Calculated properties

Calculations on InAlPAs (space group No. 156) (-0.75% (0001) biaxial strain) with DFT (PBEsol) yield a mean atomic volume of 23.8 Å³/atom.
Calculations on Ni₃In₂S₂ shandite with DFT (PBEsol) yield a mean atomic volume of 15.6 Å³/atom.
With hybrid DFT (HSE06), we obtain for AgTaS₃ (space group No. 63) a mean atomic volume of 18.7 Å³/atom. In the lab, it shows a volume of 18.39 Å³/atom (diffraction).
With hybrid DFT (HSE06), we obtain for tetragonal Lu₂Ge₂O₇ a mean atomic volume of 12.7 Å³/atom. As measured, it has a volume of 12.43 Å³/atom (diffraction).
With DFT (PBEsol), we obtain for Ge₃Si (space group No. 115) a mean atomic volume of 22.0 Å³/atom.
With DFT (PBEsol), we obtain for MAX-phase Ti₂AlN (-1.2% (0001) biaxial strain) a mean atomic volume of 12.7 Å³/atom.
With DFT (r2SCAN), we obtain for gamma-TiCu a mean atomic volume of 14.1 Å³/atom. When it is measured, the volume is 14.22 Å³/atom (diffraction).
Calculations on EuCuP (space group No. 194) with DFT (r2SCAN) yield a mean atomic volume of 19.4 Å³/atom.